{"formula": "TlNi2Se2 (I4/mmm, 10 atoms per cell, diffraction)", "source": "lab-measured", "unit cell volume [Å³]": 202.8}
{"formula": "LiH2NO3 (P21/c, Z = 4, diffraction)", "source": "lab-measured", "unit cell volume [Å³]": 294.8}
{"formula": "PrZn (CsCl type (B2), Pm-3m, Z = 1)", "source": "lab-measured", "unit cell volume [Å³]": 49.84}
{"formula": "Re3Se7Cl7 (Pbcm, Z = 4, diffraction)", "source": "lab-measured", "unit cell volume [Å³]": 1710}
{"formula": "Ti4Ni4Si7 (Zr4Co4Ge7 type, I4/mmm, Z = 4, neutron powder diffraction)", "source": "lab-measured", "unit cell volume [Å³]": 773.8}
{"formula": "BaPt2S3 (P41212, 24 atoms per cell, diffraction)", "source": "lab-measured", "unit cell volume [Å³]": 565.1}
{"formula": "AlN (2H, P63mc, Z = 2)", "source": "lab-measured", "unit cell volume [Å³]": 41.71}
{"formula": "LaCrO3 (rhombohedral (hexagonal axes), R-3c, hexagonal axes, 30 atoms per cell, 550 K, approximate temperature, at transition from orthorhombic, X-ray diffraction)", "source": "lab-measured", "unit cell volume [Å³]": 350.7}